Compound & Symmetry & System & Theory & Elastic Debye temperature θ$_D$ [K] & experiment \\
\hline
δ′-NbN & P63/mmc & - & DFT (PBEsol) & 753.5 & NbN (hexagonal epsilon-NbN, P63/mmc): Debye temperature 738 K (ceramic, 300 K, from elastic constants, ultrasonic interferometry) \\
SrCd2As2 & C2/m & - & DFT (PBEsol) & 250.5 & - \\
wurtzite MgO & No. 186 & - & PET-OMAD-S (machine-learned potential) & 562.3 & MgO (periclase, Fm-3m): Debye temperature 946 K (single crystal) \\
MgGeN$_2$ & No. 160 & (0001)-plane biaxial strain: +1.5% & DFT (PBEsol) & 575.7 & - \\
HfTaNb$_2$C$_4$ & No. 65 & - & DFT (PBE) & 639.3 & - \\
Na4Br3F & Pm-3m & - & DFT (PBEsol) & 241.9 & - \\
ZnGeN$_2$ & No. 166 & - & DFT (PBEsol) & 587.3 & - \\
TaNbC2 & P-3m1 & - & DFT (PBEsol) & 586.0 & - \\